Calculated properties

La₂FeMoO₆ (lanthanum iron molybdenum oxide) (P2₁/c) was studied in hybrid DFT (HSE06), where its net magnetization equals 0.2 μB per atom. Within HSE06 with spin–orbit coupling, n-type carriers in SbSe₂ (C2/m) is found to have a thermopower at 600 K for a doping level of 1e+18 cm⁻³ of -514 uV/K, a thermopower at 600 K for a doping level of 1e+19 cm⁻³ of -320 uV/K, a thermopower at 600 K for a doping level of 1e+20 cm⁻³ of -162 uV/K and a thermopower at 600 K for a doping level of 1e+21 cm⁻³ of -64 uV/K. Within DFT (r2SCAN), Dy₂O₂S (P3̄m1) (evaluated at temperature T = 600 K) is found to have a κ_lat of 7.3 W/(m K), a lattice thermal conductivity without isotope scattering of 7.3 W/(m K), a κph with boundary scattering for 100 nm grains of 5.0 W/(m K), a thermal diffusivity due to phonons of 3.0 mm²/s, a constant-volume volumetric heat capacity ρc_v of 2.42 MJ/(m³ K) and an anharmonic phonon line width in % of frequency (heat-capacity-weighted average) of 2.5. Within r2SCAN with HSE06 band edges, C at the N position in GaMg₂SbN₄ (Pmn2₁) (site 4b, x/a = 0.25, y/b = 0.18, z/c = 0.61) is found to have a PL FWHM (300 K, hole capture, initial charge -1) of 0.44 eV. Within DFT (r2SCAN), Zr6Al7 (R-3m) is found to have an absorption cross section per unit volume of a small sphere in water from 400 to 700 nm of 14 μm²/μm³ and an absorption cross section per unit volume of a small sphere in water from 700 to 1350 nm of 3.8 μm²/μm³. Within MS0, Sr₂FeTaO₆ (strontium iron tantalum oxide) (Fm3̄m) is found to have an E_form of -2.8 eV atom⁻¹. Within r2SCAN+rVV10, PuAs (Fm-3m) is found to have an abs(m_spin) on Pu (SOC) of 4.59 μB. Within r2SCAN+D3(BJ), CaMgSi (calcium magnesium silicide) (P4/nmm) is found to have a cell volume per atom of 23 A^3/atom. Experimentally, CaMgSi (Pnma) has a volume of 22.93 Å³/atom (296 K, diffraction). CsSmS₂ (cesium samarium sulfide) (P6₃/mmc) was studied in r2SCAN+rVV10, where its calculated density equals 4.83 g/cc and its energy relative to competing phases equals -156 meV/atom. Within r2SCAN+rVV10, SrAtF (P4/nmm) is found to have a density of states effective mass for electrons of 0.25 m_0, an effective conduction band density of states (300 K) of 3.2e+18 cm^-3, an energy separation between the two lowest conduction bands of 0.38 eV, an effective mass (holes) of 0.94 m_0, a m*_DOS,h of 8.3 m_0 and an effective valence band density of states (300 K) of 6e+20 cm^-3. Within r2SCAN with HSE06 band edges, Li at the Pb position in 4BS (Pb₅O₈S) (site 4e, (x, y, z) = (0.38, 0.06, 0.62), μ limit with the lowest defect E_form) (remark: further charges may be stable) is found to have a defect formation enthalpy with the Fermi energy at midgap of 0.66 eV. intermetallic HgPb₂ (P3̄m1) was studied in DFT (r2SCAN), where its E_form equals 0.0 eV atom⁻¹. Measurements on HgPb2 (phase not stated) find a formation enthalpy of 0.05 kcal/mol. Al2Nb6O11 (P-3m1) was studied in HSEsol, where its calculated Eg (direct) equals 1.99 eV, its calculated density equals 6.05 g/cc and its energy relative to competing phases equals -33 meV/atom. PdS2 on HfSe2 was studied in r2SCAN+rVV10 with HSE06 band edges, where its electron barrier from the bottom layer into the top layer equals 0.741 eV. Within r2SCAN+rVV10, La2AgSb (P4/mmm) is found to have a Fermi-level DOS projected onto La 5d orbitals (per eV per La atom) of 0.98, a Fermi-level DOS projected onto La 4f orbitals (per eV per La atom) of 0.10, a Fermi-level DOS projected onto Ag 4d orbitals (per eV per Ag atom) of 0.047, a Fermi-level DOS projected onto Sb 5s orbitals (per eV per Sb atom) of 0.010 and a Fermi-level DOS projected onto Sb 5p orbitals (per eV per Sb atom) of 0.14. Within hybrid DFT (HSE06), a defect pair of F at the O position and Y at the Sn position in romarchite (SnO) (remark: F_O–Y_Sn(+2) has rearranged away from the named sites) is found to have an Eb for p-type limit, EF = Ev (positive if bound) of 0.18 eV. Within r2SCAN+rVV10, ScS₂H (Cmc2₁) is found to have a calculated band-gap energy of 1.6 eV. Within DFT (r2SCAN), Ag₅Au₆Sb (silver gold antimonide) (Immm) is found to have a principal component of the electric field gradient at the antimony site of 7.79 ×10²¹ V/m², a (Vxx − Vyy)/Vzz at the Sb site of 0.39, an absolute value of the nuclear quadrupole coupling constant of antimony of 102 MHz and a position of the highest-frequency peak in the antimony NQR spectrum of 29.8 MHz. intermetallic Mg₃In₆Ga₂ (I4/mmm) was studied in DFT (r2SCAN), where its absorption cross section per unit volume of a small sphere in water from 400 to 700 nm equals 7.3 μm²/μm³ and its absorption cross section per unit volume of a small sphere in water from 700 to 1350 nm equals 2.7 μm²/μm³. Cd₂Sn₃O₈ (cadmium tin oxide) (C2/m) was studied in DFT (r2SCAN), where its calculated band-gap energy equals 1.9 eV. Bi₃Te₂Cl₁₀ (P1̄) was studied in r2SCAN+rVV10, where its NN Bi–Cl separation equals 2.48 Å and its dNN(Te–Te) equals 2.69 Å. Within DFT (r2SCAN), CoS (cobalt sulfide) (P4/m) is found to have an E_form of -0.4 eV atom⁻¹. As measured, CoS (α) has a formation enthalpy of -80.75 kJ/mol (298 K, precipitated sulfide, precipitation). Within DFT (LDA), intermetallic Cu₃Au₂Sn (C2/m) (remark: doubtful: it relaxed to a cell whose proportions differ from the given one's by over 8%) is found to have a cell volume per atom of 15 A^3/atom. Within HSE06 with spin–orbit coupling, holes in the valence band of SrCa₃Si₂ (strontium calcium silicide) (Pmc2₁) is found to have a thermopower at 300 K for a doping level of 1e+18 cm⁻³ of 478 uV/K, a thermopower at 300 K for a doping level of 1e+19 cm⁻³ of 284 uV/K, a thermopower at 300 K for a doping level of 1e+20 cm⁻³ of 122 uV/K and a thermopower at 300 K for a doping level of 1e+21 cm⁻³ of 39 uV/K. VO₂(M1) (P2₁/c) was studied in DFT (r2SCAN), where its calculated density equals 4.72 g/cc, its E_coh per atom equals 6.07 eV atom⁻¹ and its D(EF) equals 0.418 per eV per atom. In the lab, it shows a density of 4.65 g/cm³ (monoclinic, X-ray density) and a cohesive energy of 5.96 eV per atom (heats of formation). Within HSE06+BSE, CaCdSe₂ (calcium cadmium selenide) (R3̄m) (lattice fixed to that of CaMgSe₂) is found to have an index of refraction n at a wavelength of 589 nm accounting for electron-hole attraction of 2.951. Y₂CuInS₄ (yttrium copper indium sulfide) (Cmcm) was studied in DFT (r2SCAN), where its electron effective mass me* along the a direction equals 0.32 m_0, its conduction-band effective mass along b equals 0.90 m_0 and its electron effective mass along c equals 3.6 m_0. Rb2GaWF6 (Fm-3m) was studied in hybrid DFT (HSE06), where its magnitude of the largest W magnetic moment within atomic spheres equals 1.49 μB. Within MACE-MPA-0 (machine-learned potential), MgCdO2 (R3m) is found to have an isotropic shear modulus μ (Hill approximation) of 31.37 GPa, a VRH Young's modulus of 84.84 GPa, a relative energy E_rel (reference: R3̄m structure) of 38.77 meV/atom, a VRH Poisson's ratio of 0.352, a longitudinal sound velocity vl (polycrystalline) of 5.341 km/s and a shear sound speed (polycrystalline) of 2.550 km/s. Within DFT (r2SCAN), intermetallic Ni₄PdAl₅ (P4/mmm) is found to have a width of the hyperbolic frequency range of 0.00 eV and a mean imaginary part of the interband dielectric function from 800 to 2500 nm of 6.3. Th₂BiLa₂O₃NTe (P222₁) (temperature: 300) was studied in Boltzmann equation in PET-MAD, on a structure that the potential relaxed and DFT didn't, where its isotropic average of the lattice thermal conductivity κl at 300 K from MLP-based BTE calculations equals 6.50 W/(m K), its largest eigenvalue of the κl tensor at 300 K (MLIP + BTE) equals 8.53 W/(m K), its lattice thermal conductivity along the least conductive direction at 300 K (BTE, machine-learned potential) equals 2.59 W/(m K), its ratio of maximum to minimum directional lattice thermal conductivity at 300 K from the Boltzmann transport equation with a machine learning interatomic potential equals 3.29, its isotopically pure mean κL at 300 K (MLIP, BTE) equals 6.54 W/(m K) and its average phonon linewidth-to-frequency ratio at 300 K from the Boltzmann transport equation with a machine-learned interatomic potential equals 1.20 %. HfZrNb2Si2 (I4mm) was studied in DFT (r2SCAN), where its shear modulus G equals 66.6 GPa, its Young's modulus equals 175 GPa, its lateral contraction ratio ν equals 0.32, its calculated density equals 7.91 g/cc, its bulk modulus equals 159 GPa and its universal anisotropy index A^U equals 5.7.